Simulation summary

AlO6ScY2 in P-6m2 by PBEsol -> static relative permittivity 18.6
wolframite-type MnReO4 in P2/c by r2SCAN (remark: the magnetic order is undecided) -> maximum atomic magnetic moment μ_max 3.99 Bohr magnetons, magnetisation μ0M 0.70 T, magnitude of the spin polarization at the Fermi level 100 %, ferromagnetic stabilization energy relative to the lowest competing magnetic order -5 meV per magnetic atom
CuMg2 in Pnma, wavelength: 633, thickness: 10 by r2SCAN -> volume-normalized absorption cross-section of a small spherical particle in water, averaged over λ = 700–1350 nm 1.4 μm² per μm³, imaginary part of the interband dielectric function averaged over 800–2500 nm 56.0
Ba2O3Pd in Immm by PBEsol -> volume 17.0 A^3/atom [measured: volume 17.39 Å³/atom (diffraction)]
B2BaC6 in Fmm2 by PBEsol, harmonic -> lowest non-acoustic phonon frequency at Γ using the PBEsol functional (negative values denote imaginary modes) 31 cm^-1, PBEsol maximum zone-center phonon frequency without the nonanalytic term 1375 cm^-1, lowest cell-doubling zone-boundary phonon frequency from PBEsol (imaginary frequencies given as negative) -4 cm^-1, upper edge of the PBEsol phonon spectrum 1409 cm^-1
wurtzite carborundum, +3% biaxial strain in the (0001) plane by PBEsol on HSE06 bands + SOC -> orientation-averaged electron mobility at 300 K 597.3 cm²/Vs, electron mobility μ⊥ (perpendicular to the strained plane, T = 300 K) 252.5 cm²/Vs, hole drift mobility perpendicular to the plane of strain (T = 300 K) 1006 cm²/Vs [measured: unstrained SiC (6H, P63mc): hole mobility 40 cm²/(V s) (300 K, drift mobility); unstrained SiC (phase not stated): electron mobility 1000 cm²/(V s)]
As2Ga4O9 in P321 by r²SCAN+rVV10 -> calculated density 5.30 g/cm³, energy above the convex hull of competing phases 42 meV per atom, atomisation energy per atom 4.75 eV atom⁻¹
F6SnTl2 in P-3m1 by HSE06 -> calculated Eg 5.35 eV
carbon in R-3m, atomically thin sheet, 3 layers by r²SCAN+rVV10 -> cleavage energy Ecl 0.35 J/m2
BaFS in Cmce by r2SCAN -> volume 23.8 A^3/atom [measured: BaFS (C2/m): volume 22.68 Å³/atom (293 K, diffraction)]
CoO6V3 in P1 by r²SCAN+U -> net magnetic moment μ 0.20 μ_B/atom
rock-salt ScS in Fm-3m by r2SCAN -> volume 17.7 A^3/atom [measured: volume 17.23 Å³/atom (diffraction)]
Al2B10LiMg2 in P6/mmm by r²SCAN with the coupling to phonons -> electronic heat capacity coefficient γel (r2SCAN functional) 7.60 mJ/(mol K²)
MoNbO6Rb in C2, no spin by r2SCAN -> volume 15.7 A^3/atom
orthorhombic lead dibromide by rev-vdW-DF2 -> calculated density 6.64 g/cm³, energy above the convex hull of competing phases -343 meV per atom [measured: density 6.66 g/cm³ (298 K)]
AlSe2Tl in I4/mcm by r²SCAN+rVV10 -> electron DOS mass 0.31 m_0, minimum directional electron effective mass 0.18 m_0, m*e along the heaviest axis 0.42 m_0, energy separation to the next conduction band at the CBM 3.08 eV, DOS effective mass md* for holes 1.28 m_0, mh* along the lightest direction 0.40 m_0